compound; space group; system; method; remark; result; measured
wakefieldite (YVO₄); -; Zr atom occupying an Y lattice site (Zr_{Y}); r2SCAN with HSE06 band edges; further charges may be stable; "trap level Et − Ev (+1/0) 3.63 eV; trap depth Ec − Et (+1/0) 0.86 eV"; -
CsRu₂O₈; No. 166; -; DFT (r2SCAN); -; magnetic moment 0.09 μB per atom; -
LaFeSe3; Pnma; spins alternating (010) planes; DFT-PBEsol; -; "D(E) averaged from about 0.4 eV below to about 0.4 eV above EF 0.821 states/eV per atom; largest atomic spin magnetic moment 2.479 μB; ΔE relative to the FM-initialized calculation 14.55 meV per Fe atom"; -
PdNi2AgSn2; Cmmm; +0.8% biaxial strain in the (100) plane; PET-OMat-S (machine-learned potential); -; volume per atom 18.4 Å³ per atom; -
Zr₂Cr₂Si₂C; No. 12; -; DFT (r2SCAN); -; "mean atoms-in-molecules (AIM) charge on Zr 1.65 e; mean atoms-in-molecules (AIM) charge on Cr 0.49 e; mean atoms-in-molecules (AIM) charge on Si -1.24 e; mean atoms-in-molecules (AIM) charge on C -1.80 e"; -
Ba₂AlNbO₆; No. 225; (111) biaxial strain, ε∥ = +2%, ε⊥ = 0; hybrid DFT (HSE06); -; "average nearest-neighbor distance ⟨dNN⟩ 2.174 Å; shortest Ba nearest-neighbour distance 2.824 Å; maximum distance from Ba to its first-shell neighbors 2.866 Å"; -
ordered InSe₀.₅S₀.₅; No. 160; free holes; HSE06 with spin–orbit coupling; -; "peak thermoelectric power factor per relaxation time at 300 K 11 ×10¹⁰ W/(m K² s); peak thermoelectric power factor per relaxation time at 600 K 26 ×10¹⁰ W/(m K² s); peak thermoelectric power factor per relaxation time at 900 K 43 ×10¹⁰ W/(m K² s)"; -
trigonal K₃ErV₂O₈; -; -; DFT-PBEsol; -; "lattice parameter along the a axis 5.877 Å; length of lattice vector c 7.501 Å"; a = 5.88, c = 7.604 Å (293 K, diffraction)
SrC18; P-62m; -; r2SCAN+rVV10; -; "volume-normalized absorption cross section of a small nanosphere in water (400–700 nm) 21 μm²/μm³; volume-normalized absorption cross section of a small nanosphere in water (700–1350 nm) 17 μm²/μm³"; -
SrAu2SiTe4; I222; -; DFT (r2SCAN); -; r2SCAN Eg w/o SOC 0.23 eV; -
Sc₂GaN₃; No. 164; +1% (0001) biaxial strain; DFT (r2SCAN); -; "lattice parameter along the a axis 3.174 Å; length of lattice vector c 7.523 Å; ρ 5.100 g/cm³; average nearest-neighbor distance ⟨dNN⟩ 2.209 Å; shortest N nearest-neighbour distance 2.179 Å; maximum distance from N to its first-shell neighbors 2.252 Å"; -
ScMgAgIn; F-43m; -; DFT (r2SCAN); -; volume per atom 20.3 Å³ per atom; -